Compound	Symmetry	System	Theory	Remark	Result	experimental value
CoMg₅O₆	C2/m	-	r²SCAN+U	-	mean atoms-in-molecules (AIM) charge on Mg 1.75 e; mean atoms-in-molecules (AIM) charge on Co 1.32 e; mean atoms-in-molecules (AIM) charge on O -1.67 e	-
Ni₂Mg₃Tb₂	Cmmm	-	r2SCAN meta-GGA	-	volume-normalized absorption cross section of a small nanosphere in water (400–700 nm) 19 μm²/μm³; volume-normalized absorption cross section of a small nanosphere in water (700–1350 nm) 3.9 μm²/μm³	-
In4Ga3AlAs8	P-4m2	+1.5% uniaxial strain along [110]	MACE-MPA-0 (machine-learned potential)	-	E(ε) − E(0) 0.735 meV per atom; stress along the uniaxial loading direction (positive for tension) 0.605 GPa	-
GaAg₂Ba	R-3m	-	r2SCAN meta-GGA	-	electric field gradient Vzz at Ga 4.77 ×10²¹ V/m²; asymmetry parameter η of the Ga EFG tensor 0.00; abs(CQ) for Ga 19.7 MHz; maximum gallium nuclear quadrupole resonance (NQR) frequency 9.87 MHz	-
La3FeGaS7	P63	-	r2SCAN meta-GGA	-	vibrational free energy at 50 K 34 meV per atom; vibrational free energy at 100 K 30 meV per atom; vibrational free energy at 200 K 12 meV per atom; vibrational free energy at 298 K -17 meV per atom; vibrational free energy at 600 K -147 meV per atom; vibrational free energy at 1000 K -379 meV per atom	-
AgAuGa2S4	I-4	-	r2SCAN meta-GGA	-	me* in the ab plane 0.16 m0; conduction-band effective mass along c 0.14 m0	-
MgNH (magnesium imide)	P6/m	interstitial Mg (Mgᵢ), in equilibrium with the host's decomposition products	r²SCAN with HSE06 band edges	-	E_form at the VBM (q = +2) -2.27 eV; E_form at the VBM (q = +1) -0.24 eV; E_form at the VBM (q = 0) 2.20 eV; E_form at the VBM (q = -1) 5.95 eV	-
cubic SrO(100) on a tetragonal BaO₂(001) substrate	-	-	r²SCAN+rVV10 with HSE06 band edges	-	valence band step from BaO₂ to SrO -0.258 eV; conduction band step from BaO₂ to SrO 0.660 eV	-
single-layer HfS₂ contacted by Pt(100)	-	-	r²SCAN+rVV10	the sheet didn't stay whole	unrelaxed work of separation W_sep 1.86 J m-2; height of the monolayer above the substrate surface 2.12 angstrom; contact work function 5.82 eV; vacuum level (VL) shift due to the added sheet -0.565 eV	-
Mo5Ru	P-3m1	(21-32) surface	r²SCAN+rVV10	-	electron work function 4.32 eV	-
K3GdSi2O7	P63/mcm	-	r2SCAN meta-GGA	-	rms thermal displacement of O atoms parallel to c at 298 K 0.122 angstrom; rms vibrational amplitude of oxygen in a direction perpendicular to c at 298 K 0.123 angstrom	-
Al₃Co	P4/mmm	-	r2SCAN meta-GGA	-	theoretical density 4.214 g/cm^3; mean distance to the closest neighbouring atom 2.522 angstrom; unit-cell parameter a 2.731 angstrom; lattice parameter c 7.390 angstrom; average distance from the Co site to its 12 nearest neighbors 2.545 angstrom	-
C10H12AgF4N2NbO3	Cmme	-	r²SCAN+rVV10	-	mean atoms-in-molecules (AIM) charge on Ag 0.66 e; mean atoms-in-molecules (AIM) charge on Nb 3.04 e; mean atoms-in-molecules (AIM) charge on C 0.20 e; mean atoms-in-molecules (AIM) charge on O -1.17 e; mean atoms-in-molecules (AIM) charge on N -1.30 e; mean atoms-in-molecules (AIM) charge on H 0.27 e	-
ZnSc₄S₂(011)	Cmcm	-	r2SCAN meta-GGA	-	surface energy γ 1.22 J m-2	-
NiAg₂O₃	P-3m1	-	HSE06 hybrid DFT	-	computed single-spin-channel band gap 2.63 eV	-
InLa₃C(110)	Pm-3m	top layer half a plane of La, then LaInC	r2SCAN meta-GGA	-	half the trace of the surface stress tensor (tensile positive) 1.1 N/m	-
tilasite (CaMgAsO₄F)	-	Mg-site vacancy (V(Mg)), optimal growth conditions for forming the defect	r²SCAN with HSE06 band edges	-	defect formation energy E^f for a mid-gap Fermi level 2.57 eV	-
GaAg₄Mg₃	R-3m	-	r2SCAN meta-GGA	-	λ at the reflectance dip 690 nm; reflectance at the local minimum of the reflection spectrum 59 %	-
LaPtBiO6	P312	-	r2SCAN meta-GGA	-	minimum optical phonon frequency ω_min at the Γ point (imaginary modes negative) 96.11 cm⁻¹; mean electronic dielectric constant ε∞ 5.579; n∞ (orientational average) 2.362; birefringence Δn (ne − no) -0.434	-
AlSr₂(100)	C2/m	top layer Sr, then Sr and Al	r2SCAN meta-GGA	-	surface energy γ 0.31 J m-2	-
Mo₇Ta	Immm	-	PET-MAD-S 1.6 (machine-learned potential)	-	bulk modulus K 177 GPa	-
VCo₂Sb	Fm-3m	-	r2SCAN meta-GGA	-	theoretical density 9.00 g/cm^3; E_compound − E_competing phases 141 meV per atom; E_coh per atom 4.21 eV per atom; total DOS at the Fermi energy 0.63 per eV per atom	-
rock-salt NbC	Fm-3m	-	r2SCAN meta-GGA	-	computed band gap Eg 0.00 eV	band gap = 0 eV (a metal, no gap)
C₇H₆N₄Se₃	P-1	-	HSE06+D3	-	computed minimum direct energy gap 2.548 eV	-